When Na5LiMn2(CO3)2(PO4)2 (No. 6) is calculated with HSE06, the maximum magnitude of the atomic-sphere moment μ(Mn) is 4.21 μB.

We ran HSE06 on RbTiVBr6 (C2/c) and found that its maximum magnitude of the atomic-sphere moment μ(V) is 2.58 μB and its maximum magnitude of the atomic-sphere moment μ(Ti) is 0.89 μB.

When Ag4ZrF10 (No. 87) is calculated with HSE06, the maximum magnitude of the atomic-sphere moment μ(Ag) is 0.35 μB and the maximum magnitude of the atomic-sphere moment μ(F) is 0.19 μB.

We ran HSE06 on Co3(P2O7)2 (P-1) and found that its maximum magnitude of the atomic-sphere moment μ(Co) is 3.01 μB and its maximum magnitude of the atomic-sphere moment μ(O) is 0.14 μB.

We ran HSE06 on BaCuTiS3 (Cmcm) and found that its maximum magnitude of the atomic-sphere moment μ(Ti) is 0.84 μB.

We ran HSE06 on NdCu6O8Cl (No. 225) (remark: 4f moments left out) and found that its maximum magnitude of the atomic-sphere moment μ(Cu) is 0.71 μB.

We ran HSE06 on K2MoI2Cl4 (No. 12) and found that its maximum magnitude of the atomic-sphere moment μ(Mo) is 1.39 μB.

When RbCo2SbCl8 (No. 148) is calculated with HSE06, the maximum magnitude of the atomic-sphere moment μ(Co) is 2.56 μB.

We ran HSE06 on Nb2MoSe4S2 (No. 160) and found that its maximum magnitude of the atomic-sphere moment μ(Nb) is 0.55 μB.

When KGdNiO3 (No. 63) is calculated with HSE06, the maximum magnitude of the atomic-sphere moment μ(Gd) is 6.86 μB and the maximum magnitude of the atomic-sphere moment μ(Ni) is 1.59 μB.

We ran HSE06 on ZnInVCl6 (No. 5) and found that its maximum magnitude of the atomic-sphere moment μ(V) is 1.75 μB.

When NiTc2O8 (No. 12) is calculated with HSE06, the maximum magnitude of the atomic-sphere moment μ(Ni) is 1.68 μB.

We ran HSE06 on clinopyroxene LiFeSi2O6 (No. 15) and found that its maximum magnitude of the atomic-sphere moment μ(Fe) is 4.02 μB and its maximum magnitude of the atomic-sphere moment μ(O) is 0.12 μB.

We ran HSE06 on LaNiO2(O2) (No. 2) and found that its maximum magnitude of the atomic-sphere moment μ(Ni) is 0.88 μB.

We ran HSE06 on MnTiCl6 (No. 162) and found that its maximum magnitude of the atomic-sphere moment μ(Mn) is 4.45 μB.

When Ni2Se3O8 (No. 15) is calculated with HSE06, the maximum magnitude of the atomic-sphere moment μ(Ni) is 1.72 μB.

When BaMgCrF7 (No. 14) is calculated with HSE06, the maximum magnitude of the atomic-sphere moment μ(Cr) is 2.40 μB.

When Na3TiV3O8 (C2/m) is calculated with HSE06, the maximum magnitude of the atomic-sphere moment μ(V) is 1.53 μB.

We ran HSE06 on Na3Ce2CdS6 (No. 12) and found that its maximum magnitude of the atomic-sphere moment μ(Ce) is 0.62 μB.

We ran HSE06 on KAg2RhCl8 (P-1) and found that its maximum magnitude of the atomic-sphere moment μ(Ag) is 0.35 μB and its maximum magnitude of the atomic-sphere moment μ(Cl) is 0.28 μB.

When CsRbBiF6 (No. 163) is calculated with HSE06, the maximum magnitude of the atomic-sphere moment μ(Bi) is 0.15 μB and the maximum magnitude of the atomic-sphere moment μ(F) is 0.12 μB.

When cobalt(III) phosphate (CoPO4) (No. 14) is calculated with HSE06, the maximum magnitude of the atomic-sphere moment μ(Co) is 2.97 μB and the maximum magnitude of the atomic-sphere moment μ(O) is 0.14 μB. As measured, CoPO4 (Pnma) has an ordered moment of 3.1 μB (for Co, neutron powder diffraction).

When FeAuBr4 (No. 112) is calculated with HSE06, the maximum magnitude of the atomic-sphere moment μ(Fe) is 3.91 μB and the maximum magnitude of the atomic-sphere moment μ(Br) is 0.12 μB.

We ran HSE06 on Li3MnRhO6 (No. 5) and found that its maximum magnitude of the atomic-sphere moment μ(Mn) is 2.65 μB, its maximum magnitude of the atomic-sphere moment μ(Rh) is 0.96 μB and its maximum magnitude of the atomic-sphere moment μ(O) is 0.19 μB.